Computed values

Within r²SCAN+U+rVV10, MnSnI4 (P2/c) is found to have a bulk modulus of 16 GPa.
Al4Fe3Mn (P4/mmm, #123) was studied in GGA-PBEsol, where its bulk modulus equals 177 GPa.
CeNi (Pm-3m, #221) was studied in MACE-MPA-0 (machine-learned potential), where its bulk modulus equals 73 GPa. Experimentally, CeNi (Cmcm) has a bulk modulus of 25 GPa (295 K, powder X-ray diffraction under pressure).
CLa5O4 (Immm, #71) was studied in r²SCAN, where its bulk modulus equals 122 GPa.
Within r²SCAN, AsIn31N32 (Pm-3m, #221) is found to have a bulk modulus of 185 GPa.
C14 HfAl2 (P63/mmc) was studied in r²SCAN+rVV10, where its bulk modulus equals 130 GPa.
Al2InY4Zn (R-3m, #166) was studied in r²SCAN, where its bulk modulus equals 65 GPa.
Ba2Ag4In5 (Fmmm) was studied in r²SCAN, where its bulk modulus equals 49 GPa.
Within r²SCAN, LaPdCuGe2 (I-4m2) is found to have a bulk modulus of 108 GPa.
Co6InAs4 (P-6m2) was studied in r²SCAN, where its bulk modulus equals 146 GPa.
Within r²SCAN, Sc4SnSe3 (Cmmm) (on the lattice of Sc4GeSe3) is found to have a bulk modulus of 96 GPa.
Within r²SCAN+rVV10, 1T-silicon ditelluride is found to have a bulk modulus of 33 GPa.